Computed values

Formula  Symmetry  Method  Volume [Å³/atom]  experiment
gamma titanium monoaluminide  -  DFT (LDA)  15.2  -
tetragonal IrHg  P4/mmm, No. 123  DFT-r2SCAN  17.0  -
orthorhombic LiYSF2  Cmcm, No. 63  DFT-r2SCAN  13.2  -
tetragonal Mn2HfSb  I4/mmm, No. 139  DFT-r2SCAN  18.5  -
rhombohedral TmLuO3  R32, No. 155  DFT-PBEsol  13.5  -
orthorhombic LiBiS2  Pnma, No. 62  DFT-r2SCAN  23.7  -
Na3AuCd2S2  R-3m  DFT-PBE  23.5  -
beta-thorium diarsenide  -  DFT (LDA)  22.9  volume = 23.86 Å³/atom (diffraction)
YMg2S3  C2/m  DFT-r2SCAN  18.9  -
orthorhombic ordered TlBr0.5Cl0.5  Amm2, No. 38  r²SCAN+rVV10  31.1  -
K4Na4Ni3Ga4  P-3m1  r²SCAN+rVV10  32.6  -
rhombohedral Cs2NaAs7  R3m, No. 160  r²SCAN+rVV10  32.8  Cs2NaAs7 (P21/c): volume = 32.60 Å³/atom (200 K, diffraction)